CaRh$_{4}$Zn$_{8}$ (I4/mmm) by r2SCAN → interband ε2 (3 eV) 10, interband ε2 (5 eV) 6.2
Al(SO$_{4}$)F (C2/c), n-type carriers by HSE06 + spin-orbit coupling → Seebeck coefficient at 900 K (doping 1e+18 per cm³) -553 μV/K, Seebeck coefficient at 900 K (doping 1e+19 per cm³) -356 μV/K, Seebeck coefficient at 900 K (doping 1e+20 per cm³) -171 μV/K
amorphous Nb$_{78}$Ge$_{22}$ by r2SCAN (remark: a learned potential made the glass) → harmonic heat capacity (100 K) 0.179 J/(g K), harmonic heat capacity (150 K) 0.226 J/(g K), harmonic heat capacity (200 K) 0.248 J/(g K), harmonic heat capacity (250 K) 0.259 J/(g K), harmonic heat capacity (300 K) 0.266 J/(g K), harmonic heat capacity (400 K) 0.273 J/(g K)
TlTaF$_{6}$ (R$\bar{3}$m) by SevenNet-l3i5 (machine-learned potential) (remark: without LO-TO splitting) → top optical phonon 657 cm⁻¹
Ti$_{2}$SnN (P6$_{3}$/mmc) by r2SCAN → shear modulus 80 GPa, Young's modulus 202 GPa
Li10BaLa4Al4SiO20 (I-42m) by PBEsol ΔSCF, scaled to measurement → estimated energy of Ce³⁺'s lowest 4f-5d absorption 3.35 eV
PaP$_{2}$O$_{6}$F$_{2}$ (P$\bar{3}$m1) by r2SCAN+rVV10 → electron density of states mass 9.6 m_e, effective density of conduction states at 300 K 7.5e+20 per cm³, distance to the next conduction band of its spin 0.00 eV, distance to the conduction bottom of the other spin 0.31 eV, hole density of states mass 21 m_e, effective density of valence states at 300 K 2.4e+21 per cm³
NaYO2 (C2/c) by r2SCAN → highest polar longitudinal frequency 601 cm-1
Sc$_{6}$MgIn$_{5}$ (Immm) by r2SCAN → field gradient Vzz (Mg) -0.06 ×10²¹ V/m², field gradient's asymmetry (Mg) 0.51, quadrupole coupling size (Mg) 0.300 MHz, highest NQR line (Mg) 0.086 MHz
HoErWB$_{6}$(11$\bar{2}$0) (P6mm) by r2SCAN+rVV10 → surface energy 2.5 J/m²
Y$_{2}$CoNiSn$_{4}$ (Pm) by r2SCAN → elastic constant (C11) 114 GPa, elastic constant (C12) 45.8 GPa, elastic constant (C13) 62.4 GPa, elastic constant (C22) 133 GPa, elastic constant (C23) 73.8 GPa, elastic constant (C33) 141 GPa
Rb$_{4}$NaHg$_{3}$F$_{12}$ (Im$\bar{3}$m) by r2SCAN → states at the Fermi level per eV per atom of its element (Hg 5d) 0.61, states at the Fermi level per eV per atom of its element (F 2p) 0.28